Simulation summary

Within a learned potential, on a structure that the potential relaxed and DFT didn't, NaAuF4 in C2/m is found to have a volume by a learned potential, on a structure that it relaxed and DFT didn't of 13.99 Å³ per atom, a formation energy by a learned potential, on a structure that it relaxed and DFT didn't of -1.786 eV per atom and an energy above rivals by a learned potential, on a structure that it relaxed and DFT didn't of 16 meV per atom. When NaAuF4 (I4/mcm) is measured, the volume is 13.90 Å³/atom (diffraction).

Within r²SCAN, Rb2KScF6 in I4/m is found to have a magnetic moment of 0.00 μB per atom.

O3-NaCrO2 in R-3m (double counting: following, kelvin: 600) was studied in PBEsol+DMFT at 600 K, paramagnetic, where its gap of the paramagnet by DMFT equals 2.8 eV, its paramagnet's largest lasting local moment along one axis by DMFT equals 2.9 μB and its largest instantaneous local moment along one axis by DMFT equals 3.06 μB.

Within PBE, cubic mercuric fluoride is found to have a computed smallest direct gap of 0.932 eV.

HfO2: the (−111) surface of monoclinic HfO2 with 1 Cl, 1 O and 3 H added, structure 59a411 was studied in r²SCAN, where its energy from the start equals -5.39 eV.

Within HSE06, Mg₂Zn₂Ta₂O₉ in P3̄c1 is found to have a computed least direct gap of 4.98 eV.

Rb₂AuRhF₆ in Fm3̄m was studied in r2SCAN+rVV10, where its density equals 5.92 g/cm³, its energy above competing phases equals 174 meV/atom and its cohesive energy equals 3.74 eV/atom.

Within PBEsol+DMFT at 600 K, V₂MoO₆ in P4₂/mnm (double counting: following, kelvin: 600) is found to have a magnetic ions' share of the states at the poorer edge of the gap by DMFT, taken as 0 if there is no gap or a wide band sets it of 62 %.

Li₂CuAlAs₂ in P4̄m2 (gap: HSE06, wavelength: 589, thickness: 500) was studied in r2SCAN with independent particles and HSE06's gap, where absorption reaches 1 per μm (remark: by direct transitions alone, 0.20 eV above the indirect gap), where its photon energy at which absorption reaches 1 per μm equals 1.44 eV.

Within r2SCAN+rVV10 with independent particles and HSE06's gap, at 589 nm, KCuS in Pnma is found to have a birefringence at 589 nm, if that lies below the direct gap of 0.489 and a refractive index at 589 nm, if that lies below the direct gap of 2.07.

hcp Zn in P63/mmc was studied in PBE, where its lowest optical phonon at the zone centre (negative if imaginary) equals 70.23 cm⁻¹.

potassium hexabromoosmate in Fm3̄m was studied in HSEsol, where its computed band gap equals 0.00 eV.

CoCl₂·2H₂O in Immm was studied in PBE, where its largest atomic moment equals 2.43 μB, its magnetisation equals 0.00 T and its lead of parallel spins over the best other order equals -5 meV per magnetic atom. Experiment gives CoH4(ClO)2 (C2/m) an ordered moment of 3.3 μB (single crystal, for Co, neutron diffraction) and a saturation moment per atom of 0.3333 μB (in a saturating field, 4 K, magnetization).

Within r2SCAN+rVV10, PbBr₃ in Pm3̄m is found to have a density of 4.19 g/cm³, an energy above competing phases of 270 meV/atom, a cohesive energy of 2.41 eV/atom and a states at Fermi level of 0.35 per eV per atom.

Within r²SCAN, rhenium hexafluoride in I4/m is found to have a density of 4.11 g/cm³, an energy above competing phases of 17 meV/atom and a cohesive energy of 4.16 eV/atom. Experimentally, ReF6 (cubic, Im-3m) has a density of 4.06 g/cm³ (crystalline solid).

δ′-niobium nitride in P6₃/mmc (biaxial ε∥ = +1%, (0001) plane) was studied in r²SCAN, where its volume equals 10.8 Å³ per atom. When unstrained NbN (P63/mmc) is measured, the volume is 10.55 Å³/atom (diffraction).

Within r²SCAN, TcP₂O₇ in P2₁ is found to have a magnetic moment of 0.00 μB per atom.

FrLiMgI₄ in I222 was studied in r²SCAN, where its density equals 3.83 g/cm³ and its energy above competing phases equals 14 meV/atom.

Within r²SCAN, Co₄H in P3̄m1 is found to have a density of 8.84 g/cm³, a cohesive energy of 4.20 eV/atom and a states at Fermi level of 0.66 per eV per atom.

HfMoI7 in C2/m was studied in r2SCAN+rVV10, where its computed band gap equals 1.88 eV.

Within PET-OMAD-S (machine-learned potential), zinc telluride is found to have an elastic Debye temperature of 221.5 K. Experiment gives ZnTe (F-43m) a Debye temperature of 225 K (cubic, single crystal).

Within r²SCAN, YHfNbO6 in P-1 is found to have a density of 6.93 g/cm³ and a cohesive energy of 7.32 eV/atom.

Within the learned potential PET-OMATPES, at its own relaxed structure and not DFT's, Ca3YCo2Ni6 in R3m is found to have a volume in a learned potential, at its own relaxed structure of 15.34 Å³ per atom, a formation energy in a learned potential, at its own relaxed structures of -0.114 eV per atom and an energy above rivals in a learned potential, at its own relaxed structures of 66 meV per atom.

tetragonal lead titanate in P4mm (at a pressure of 15 GPa) was studied in PBEsol, where its lowest optical phonon at the zone centre (negative if imaginary) equals 26.21 cm⁻¹.